{"compound": "YPtAs-type BaPtAs", "space_group": "P63/mmc", "method": "r²SCAN", "V/N [Å³ per atom]": 26.0}
{"compound": "Ca3LaBi3", "space_group": "R3c", "method": "GGA-PBE", "V/N [Å³ per atom]": 33.4}
{"compound": "As2O3", "space_group": "Fdd2", "method": "r2SCAN+rVV10", "V/N [Å³ per atom]": 15.9, "measured": "As2O3 (P21/c): volume 16.34 Å³/atom (298 K, diffraction)"}
{"compound": "Ni7FeO8", "space_group": "Fm-3m", "method": "r2SCAN+U", "V/N [Å³ per atom]": 9.3}
{"compound": "SiGe", "space_group": "P-6m2", "system": "-1.6% uniaxial strain along [11-20]", "method": "GGA-PBE", "V/N [Å³ per atom]": 21.8}
{"compound": "wurtzite BeTe", "space_group": "P63mc", "method": "GGA-PBEsol", "V/N [Å³ per atom]": 22.0}
{"compound": "YNbSe4", "space_group": "P-6m2", "method": "optB88-vdW", "V/N [Å³ per atom]": 25.5}
{"compound": "Ca(OH)2·H2O", "space_group": "P21/m", "method": "r2SCAN+rVV10", "V/N [Å³ per atom]": 9.3}
{"compound": "IOCl", "space_group": "P2_1", "method": "r2SCAN+rVV10", "V/N [Å³ per atom]": 23.7}
{"compound": "TaHg2In3Se2", "space_group": "P-6m2", "method": "r2SCAN+rVV10", "V/N [Å³ per atom]": 24.2}
{"compound": "KSc2F7", "space_group": "Cmmm", "method": "PBE0", "V/N [Å³ per atom]": 14.1}
{"compound": "K2RuCl3Br3", "space_group": "R3m", "system": "+2% biaxial strain in the (0001) plane", "method": "PET-OMat-S (machine-learned potential)", "V/N [Å³ per atom]": 30.9}
{"compound": "YPO4", "space_group": "I-42m", "method": "r²SCAN", "V/N [Å³ per atom]": 11.8, "measured": "YPO4 (I41/amd): volume 11.94 Å³/atom (diffraction)"}
{"compound": "fluorite-type AuGa2", "method": "PBE+D4", "V/N [Å³ per atom]": 18.9, "measured": "volume 18.57 Å³/atom (diffraction)"}
{"compound": "BH3", "space_group": "Pm-3m", "method": "PET-OMat-S (machine-learned potential)", "V/N [Å³ per atom]": 5.5, "measured": "BH3 (P21/c): volume 9.92 Å³/atom (diffraction)"}
{"compound": "RbZnSb", "space_group": "P63/mmc", "method": "GGA-PBE", "V/N [Å³ per atom]": 34.8}
{"compound": "La3Ni2B2N3", "space_group": "I4/mmm", "system": "-2.4% biaxial strain in the (001) plane", "method": "r²SCAN", "V/N [Å³ per atom]": 13.8, "measured": "unstrained La3Ni2B2N3 (I4/mmm): volume 14.38 Å³/atom (diffraction)"}
{"compound": "HfRh3", "space_group": "Pm-3m", "system": "-3.6% biaxial strain in the (001) plane", "method": "r²SCAN", "V/N [Å³ per atom]": 14.5, "measured": "unstrained HfRh3 (Pm-3m): volume 14.96 Å³/atom (diffraction)"}
{"compound": "tetragonal TiH2", "system": "at 3 GPa", "method": "r2SCAN+rVV10", "V/N [Å³ per atom]": 6.9, "measured": "TiH2 (I4/mmm) at ambient pressure: volume 7.25 Å³/atom (diffraction)"}
{"compound": "GaAlP2", "space_group": "R3m", "method": "GFN1-xTB (tight binding)", "V/N [Å³ per atom]": 21.9}
{"compound": "Rb2LuSi4O10F", "space_group": "P21/m", "method": "r²SCAN", "V/N [Å³ per atom]": 15.2, "measured": "volume 15.16 Å³/atom (298 K, diffraction)"}
{"compound": "α-Li3BN2", "method": "HSE06", "V/N [Å³ per atom]": 9.2, "measured": "volume 9.45 Å³/atom (diffraction)"}
{"compound": "La2GeBr2", "space_group": "R-3m", "method": "HSE06+D3", "V/N [Å³ per atom]": 31.9}
{"compound": "Te6BrCl2", "space_group": "Cm", "method": "HSE06+D3", "V/N [Å³ per atom]": 30.2}